Simulation summary

Calculations on Co2MnGa [P4/mmm] with r2SCAN yield a density of electronic states at εF of 0.66 per eV per atom.
With r2SCAN+rVV10, we obtain for CuCrP2Se6 [C2] a first-neighbor distance r(P–P) of 2.20 Å, a nearest-neighbour P–Se distance of 2.20 Å, a nearest-neighbour Cr–Se distance of 2.56 Å and a nearest-neighbour Cu–Se distance of 2.61 Å.
With r2SCAN, we obtain for Y2Sc2Rh [C2/c] a formation energy from the elements of -0.36 eV/atom.
With r2SCAN, we obtain for La3NpP2N8 [P-3m1] an absolute value of the spin moment μS at the Np site (SOC included) of 1.72 Bohr magnetons.
With r2SCAN and r2SCAN+rVV10, we obtain for W3Se2S4 [P-6m2] a high-frequency dielectric constant ε∞ of 10.6, an ionic dielectric constant of 0.06, a refractive index n of 3.25, a refractive index anisotropy (Δn) of 1.403, an electronic zero-frequency reflectivity R(0) of 0.281 and a clamped-ion polarisability of 31.9 Å³ per formula unit.
With SevenNet-l3i5 (machine-learned potential), we obtain for SrY2S3 [P-3m1] a formation energy from the elements of -2.03 eV/atom.
Calculations on V3Te4 [C2/m] with r2SCAN, at 300 K with vibrations yield a r2SCAN volume at 300 K including vibrational effects of 24.91 Å³/atom. Experimentally, V3Te4 (C2/m) has a volume of 22.29 Å³/atom (diffraction).
With HLE17, we obtain for AuCl3 [P2_1/c] (remark: doubtful) an orientationally averaged effective hole mass (harmonic average) of 3.391 m_e.
With r2SCAN, we obtain for SrNi2P4 [Fddd] an elastic compliance S11 at 0 K of 6.26 1/TPa, an elastic compliance S22 at 0 K of 7.07 1/TPa, an elastic compliance S33 at 0 K of 6.45 1/TPa, an elastic compliance S12 at 0 K of -1.56 1/TPa, an elastic compliance S13 at 0 K of -1.43 1/TPa and an elastic compliance S23 at 0 K of -2.22 1/TPa.
With r2SCAN+rVV10 with HSE06 band edges, we obtain for a Bi2Te2Se/ZrNBr van der Waals heterostructure (remark: this method failed a lab check: barrier for holes) a valence band offset (ZrNBr relative to Bi2Te2Se) of -1.381 eV.
With r2SCAN+rVV10, we obtain for FrBr [Fm-3m] a formation energy relative to the convex hull of 55 meV atom⁻¹, a calculated density of 5.03 g/cm³ and a ΔEf with SOC of -1.938 eV/atom.
Calculations on M'-YTaO4 [P2/c] (evaluated at temperature T = 300 K) with r2SCAN yield a frequency at 50% cumulative lattice thermal conductivity of 74 cm⁻¹ and a frequency at 90% cumulative lattice thermal conductivity of 298 cm⁻¹.